r²SCAN+U predicts that Li₂MnSiO₄ (space group Pc, #7) (at 300 K) has a frequency at which the normalised accumulated lattice thermal conductivity reaches 50% of 69 cm-1 and a frequency at which the normalised accumulated lattice thermal conductivity reaches 90% of 126 cm-1.
DFT-r2SCAN gives Ca₄LaIn₅ (space group P4/mmm, #123) a free-carrier plasma energy without interband screening of 4.84 eV, a minimum unscreened plasma energy over polarizations of 4.23 eV, a position of the lowest plasmon resonance of 11.42 eV, a quasi-static Q_LSPR (−ε1/ε2) at 633 nm of 0.55, a fraction of incident sunlight absorbed by an opaque specimen of 36 % and a T_vis of a 10 nm film of 30 %.
Experimentally, Ba2InSbSe5 (Cmc21) has a band gap of 1.92 eV (powder). TASK predicts that Ba₂InSbSe₅ (space group Cmc2₁, #36) (on the r2SCAN+rVV10 structure) has a calculated band gap of 1.65 eV.
r²SCAN (on a learned potential's structures, which DFT didn't relax again where its forces were small, with any size correction from that potential's own relaxations) gives Gd₂Hf₂O₇ (space group Fd3̄m, #227) (ion: H, by: interstitial, directions: 3) an activation barrier for interstitial hydrogen migration in three dimensions of 0.33 eV.
r²SCAN+SOC gives Mg3SSeTe (space group Imm2) a mean atomic volume of 27.3 A^3/atom.
DFT-r2SCAN predicts that Nb₂ZnIn (space group P4/mmm, #123) has a ρλ figure of merit along the worst transport axis of 21.4 ×10⁻¹⁶ Ω m².
DFT-r2SCAN predicts that KNa₃GeNb₂TeO₁₂ (space group C2/m, #12) has a ΔEf of -2.12 eV per atom.
DFT-r2SCAN gives Ca₂Au₄Zn₃In (space group P4̄m2, #115) a lightness in the CIE L*a*b* color space of 90, a CIELAB a* (+ red, − green) of 0.00, a b* coordinate in CIELAB colour space of 5 and a C*ab of 5.
r²SCAN+rVV10 predicts that Cd2Zn2Te3Se (space group C2) has a ΔEf of -0.58 eV per atom.
DFT-r2SCAN predicts that Ta₂VIr (space group P4₂/mmc, #131) has an abs. cross section per particle volume (small sphere in water, 400–700 nm) of 9.6 μm²/μm³ and an abs. cross section per particle volume (small sphere in water, 700–1350 nm) of 3.1 μm²/μm³.
r²SCAN+rVV10 predicts that C₁₃H₈N₃O₇Re (space group P1̄, #2) has an average Bader charge of Re of 1.59 e, an average Bader charge of C of 0.69 e, an average Bader charge of O of -1.22 e, an average Bader charge of N of -1.34 e and an average Bader charge of H of 0.25 e.
DFT-PBEsol gives Zr₃Ti₃BeGe₂ (space group P6̄2m, #189) a mass density of 6.14 g/cm³, a decomposition energy (negative if stable) of 12 meV per atom and a D(EF) of 1.37 per eV per atom.